crystal, space group, case, functional, result, experimental value
HgSb₂O₆, "P-31m, no. 162", -, HSE06, calculated direct gap Eg^dir 2.67 eV, -
KNi₂Sb₂, "C2/m, no. 12", -, r2SCAN, V/N 23.8 Å3/atom, -
ordered Hf₀.₅Zr₀.₅O₂, "I4₁/a, no. 88", -, PBEsol, static dielectric constant ε0 55.3, "Hf0.5Zr0.5O2 (alloy, Pca21): static permittivity = 36 (10 nm film, 1 kHz, zero bias, oxygen-rich (10 s ozone dose), ferroelectric, small-signal capacitance)"
C₄H₈O₅S, "Cm, no. 8", -, r2SCAN+D4, D_calc 1.63 g/cm^3; energy above the lowest-energy combination of other phases 288 meV per atom, -
Ti₄H₃, "I4₁/amd, no. 141", -, r2SCAN, calculated bandgap 0.00 eV, -
"20 µm of 3C-GaN, doped to 2e15 cm⁻³", -, -, "PBE electron-phonon scattering with PBE bands corrected to HSE06, in an energy-diffusion equation", electron drift velocity under breakdown conditions 1.19 10⁷ cm/s, -
antimony selenoiodide (SbSeI), "F-43m, no. 216", -, HSE06, calculated direct gap Eg^dir 2.07 eV, -
lithium (Li), "Im-3m, no. 229", -0.8% (001) biaxial strain, PBEsol, V/N 20.3 Å3/atom, "unstrained Li (Im-3m): volume = 21.61 Å³/atom (293 K, diffraction)"
ordered PtSe₀.₅Te₀.₅, -, isolated sheet, PBE+D3(BJ), electronic DOS in a window of about ±0.2 eV centered on the Fermi energy 0.603 states/eV per atom, -
tetragonal spinel magnesium manganite, -, -, a study of an altermagnet's splitting in HSE06 (with r2SCAN+U's k-mesh correction), HSE06-calculated average altermagnetic (AM) splitting of opposite-spin bands 0.082 eV, -
YScPd, "Pnma, no. 62", -, r2SCAN, heat of formation -0.66 eV per atom, -
TaSiC₂, "P3m1, no. 156", -, LDA, lowest ω_opt(Γ) (< 0 if imaginary) 142.2 cm^-1, -
(H₃P₂O₂Cl₃)(HCl)₂, "P1, no. 1", -, r2SCAN+D3, D_calc 1.76 g/cm^3, -
Li₅SbO₅, "C2/m, no. 12", -, HSE06, calculated direct gap Eg^dir 5.42 eV; D_calc 3.71 g/cm^3; energy above the lowest-energy combination of other phases -21 meV per atom, -
MgPtAl₂, "Cmcm, no. 63", -, "r2SCAN, for the best-conducting or the mean polarisation", energy ħω_pl of the lowest plasma resonance (highest-conductivity or mean polarisation) 17.61 eV, -
zinc telluride (ZnTe), "R3m, no. 160", -, PBEsol, heat of formation -0.39 eV per atom, "ZnTe (zincblende (B3), F-43m): formation enthalpy = -120 kJ/mol, or -0.624 eV/atom (298 K)"
Ti₆AlInC₂, "Fm-3m, no. 225", -, PET-MAD-S 1.6 (machine-learned potential), Voigt–Reuss–Hill shear modulus 73.03 GPa; modulus of elasticity (Hill average) 188.4 GPa; maximum phonon frequency at Γ (simulation cell) 641.5 cm^-1; energy relative to the composition-weighted average of Ti₃AlC and Ti₃InC in their Pm-3m forms 1.410 meV per atom; ν_VRH 0.290; longitudinal wave speed cL in a polycrystal 6.967 km s⁻¹, -
Y3SnC, Pm-3m, -, "r2SCAN, from the optical spectrum", ħω_p (Drude) 3.14 eV, -
hcp Zn, P63/mmc, -1.2% biaxial strain in the (0001) plane, r2SCAN, V/N 14.0 Å3/atom, unstrained Zn (P63/mmc): volume = 15.21 Å³/atom (diffraction)
ZnS2O7, C2/c, -, r2SCAN, calculated bandgap 5.39 eV, -
LiNiF2, C2/m, -, r2SCAN+U, maximum local magnetic moment 1.01 μB; μ_0M_s 0.00 T; energy of the lowest non-ferromagnetic order relative to the ferromagnetic state -10.6 meV per magnetic atom, -
Ba5O4(O2), I4mm, -, r2SCAN, high-frequency relative permittivity 3.80; lowest optical phonon frequency ω_opt(Γ) 37 cm^-1; maximum phonon frequency ω_max at Γ (with NAC) 913 cm^-1; mean polar phonon frequency 128 cm^-1, -
Hg₃Ge, "R-3m, no. 166", -, "r2SCAN+rVV10, from the optical spectrum", ħω_p (Drude) 6.03 eV, -
La2In2Bi, P63/mmc, -, r2SCAN+rVV10, V/N 32.9 Å3/atom, -